Simulation summary

| formula | symmetry | case | theory | remark | result | experiment |
|---|---|---|---|---|---|---|
| non-crystalline B₂₉C₇₁ (ρ = 2.765 g/cm³) | - | - | r²SCAN+rVV10 | a learned potential made the glass | Young's modulus of elasticity 457.274 GPa; mean number of nearest neighbours 3.823; mean bond length 1.570 Å; formation energy per atom (E_form) 0.497 eV atom⁻¹; scalar pressure 8.630 GPa | - |
| BaCaO₄Si | Pnma | - | r²SCAN | - | volume 13.9 Å3/atom | BaCaO4Si (P63mc): volume = 13.17 Å³/atom (diffraction) |
| BiK₃Sc₂Se₆ | C2/m | - | r²SCAN+rVV10 | - | volume 27.1 Å3/atom | - |
| Fe₄Mn(102) | Fmmm | - | r²SCAN | - | E_vac − EF 3.78 eV | - |
| SSb₂Sc₃ | P3̄m1 | - | r²SCAN | - | real permittivity ε′ at 633 nm 4.4; ε2 at 633 nm 14 | - |
| non-crystalline Al₄₀O₆₀ | - | N_O defect, ⟨…⟩ over sites | r²SCAN | the same calculation in HSE06 failed its lab check; a learned potential made the glass | (+1/0) CTL above the VBM 0.61 eV; (0/-1) CTL above the VBM 1.58 eV | - |
| C₄H₁₂CuN₂O₄ | P2₁/c | - | HSE06+D3 | - | volume 8.3 Å3/atom | volume = 8.71 Å³/atom (295 K, diffraction) |
| Ca₃Mg₂ | Fdd2 | - | r²SCAN | - | hyperbolic window width 0.00 eV; mean imaginary dielectric constant ε₂ due to interband transitions at wavelengths of 800 to 2500 nm 27 | - |
| Hg₂MgS₃ | Imm2 | - | r²SCAN+rVV10 | - | rigidity modulus 15.3 GPa; Young's modulus of elasticity 42.4 GPa; Poisson ratio 0.38; calculated density 5.90 g/cm3; hydrostatic bulk modulus 61.2 GPa; universal anisotropy index (5G_V/GR + KV/KR − 6) 1.4 | - |
| NiRh₂Zn₄ | I4/mmm | - | r²SCAN | - | Ni 3d PDOS per atom integrated over occupied states 9.1; EF-referenced center of mass of the occupied Ni 3d partial DOS -1.42 eV; Rh 4d PDOS per atom integrated over occupied states 8.8; EF-referenced center of mass of the occupied Rh 4d partial DOS -2.33 eV; Zn 3d PDOS per atom integrated over occupied states 10; EF-referenced center of mass of the occupied Zn 3d partial DOS -7.06 eV | - |
| EuF₆Pu | R3̄m | - | r²SCAN+U | - | optical reflectivity R at 450 nm 3 %; optical reflectivity R at 550 nm 4 %; optical reflectivity R at 633 nm 2 %; optical reflectivity R at 650 nm 3 % | - |
| Ag₂MgS₄Si | I4̄2m | neutral Va_S defect | r²SCAN | - | change in net magnetic moment per vacancy 0.00 μB | - |